Calculated properties

| Crystal | Space group | lab value | Functional | Remark | B/G ratio | Longitudinal wave speed c_L [km s⁻¹] | Speed of sound (transverse waves) [km s⁻¹] | v_m [km s⁻¹] | Debye temperature θ_D [K] | Minimum lattice thermal conductivity [W/(m·K)] |
|---|---|---|---|---|---|---|---|---|---|---|
| ordered Hg0.5Cd0.5Te | Cm | - | r²SCAN+rVV10 | - | 3.19 | 2.99 | 1.41 | 1.58 | 144 | 0.30 |
| Cr5O12 | Pbcn | - | r²SCAN+U | - | 1.35 | 6.04 | 3.69 | 4.07 | 531 | 1.4 |
| Sr2IrIn | Amm2 | - | r2SCAN | metallic, and in good metals electrons carry most of the heat | 2.21 | 3.03 | 1.61 | 1.80 | 171 | 0.36 |
| AuGeS | Pmn2_1 | - | r2SCAN | metallic, and in good metals electrons carry most of the heat | 4.08 | 3.75 | 1.61 | 1.82 | 199 | 0.52 |
| LiErW2O8 | P2/c | - | r2SCAN | - | 2.44 | 4.41 | 2.27 | 2.54 | 331 | 0.95 |
| Pd3AuSn6 | R-3m | - | r2SCAN | metallic, and in good metals electrons carry most of the heat | 3.46 | 3.73 | 1.70 | 1.92 | 203 | 0.50 |
| ordered W0.5Mo0.5Te0.5Se0.5S | P3m1 | - | r²SCAN+rVV10 | metallic, and in good metals electrons carry most of the heat | 1.46 | 3.70 | 2.21 | 2.45 | 267 | 0.61 |
| UIr2Si2 | I4/mmm | - | r2SCAN | metallic, and in good metals electrons carry most of the heat | 1.56 | 5.04 | 2.96 | 3.28 | 384 | 0.94 |
| Ba7Bi2AsO2 | I4/mmm | - | r²SCAN+rVV10 | metallic, and in good metals electrons carry most of the heat | 1.99 | 3.25 | 1.78 | 1.99 | 183 | 0.36 |
| Ag2WS4 | P-42m | - | r²SCAN+rVV10 | - | 1.99 | 2.66 | 1.46 | 1.62 | 163 | 0.35 |
| baddeleyite-type TiO2 | - | TiO2 (phase not stated): longitudinal speed of sound = 9.26 km/s (298 K); TiO2 (rutile, P42/mnm): transverse speed of sound = 5.15 km/s (polycrystal), Debye temperature = 778.1 K (298 K, from elastic constants, Hill average of single-crystal elastic constants, resonance) | r2SCAN | - | 1.89 | 8.34 | 4.64 | 5.17 | 723 | 2.2 |
| TiV4W5 | P4/mmm | - | r2SCAN | metallic, and in good metals electrons carry most of the heat | 4.75 | 4.84 | 1.96 | 2.22 | 270 | 0.81 |
| low-temperature 2H-BaMnO3 | - | BaMnO3 (15R hexagonal perovskite, R-3m): Debye temperature = 358 K (ceramic, calorimetric, relaxation calorimetry) | r²SCAN+U | - | 2.21 | 4.56 | 2.42 | 2.71 | 336 | 0.91 |
| Nb2PdTe4 | C2/m | - | r2SCAN | metallic, and in good metals electrons carry most of the heat | 2.73 | 3.71 | 1.84 | 2.07 | 213 | 0.49 |
| CaFe4As3 | Pnma | Debye temperature = 312 K (orthorhombic, single crystal, calorimetric, relaxation calorimetry) | r2SCAN | metallic, and in good metals electrons carry most of the heat | 1.83 | 4.57 | 2.57 | 2.86 | 334 | 0.83 |
| Sr4Ir | Fdd2 | - | r2SCAN | metallic, and in good metals electrons carry most of the heat | 1.83 | 2.73 | 1.54 | 1.71 | 143 | 0.26 |
| BaCuIn4 | Cmcm | - | r2SCAN | metallic, and in good metals electrons carry most of the heat | 1.78 | 3.38 | 1.91 | 2.13 | 215 | 0.46 |
| K2CeSc2Se6 | C2/m | - | r²SCAN+rVV10 | - | 1.71 | 3.90 | 2.23 | 2.48 | 240 | 0.49 |
| CaNi2Cu | R-3m | - | r2SCAN | metallic, and in good metals electrons carry most of the heat | 2.31 | 5.24 | 2.74 | 3.07 | 374 | 1.0 |
| La2Ru2Ge2C | C2/m | - | r2SCAN | metallic, and in good metals electrons carry most of the heat | 2.08 | 4.60 | 2.49 | 2.78 | 306 | 0.73 |
| Ca3Si2 | P4/mbm | - | r2SCAN | metallic, and in good metals electrons carry most of the heat | 1.35 | 6.34 | 3.87 | 4.27 | 427 | 0.88 |
| ScHfZrIn | P4/nmm | - | r2SCAN | metallic, and in good metals electrons carry most of the heat | 1.93 | 4.31 | 2.39 | 2.66 | 281 | 0.64 |
| BaSrZnSe3 | Pnma | - | r²SCAN+rVV10 | - | 1.78 | 3.90 | 2.21 | 2.46 | 241 | 0.50 |
| Nb6FeRh | Pm-3 | - | r2SCAN | metallic, and in good metals electrons carry most of the heat | 2.33 | 5.86 | 3.06 | 3.43 | 398 | 1.0 |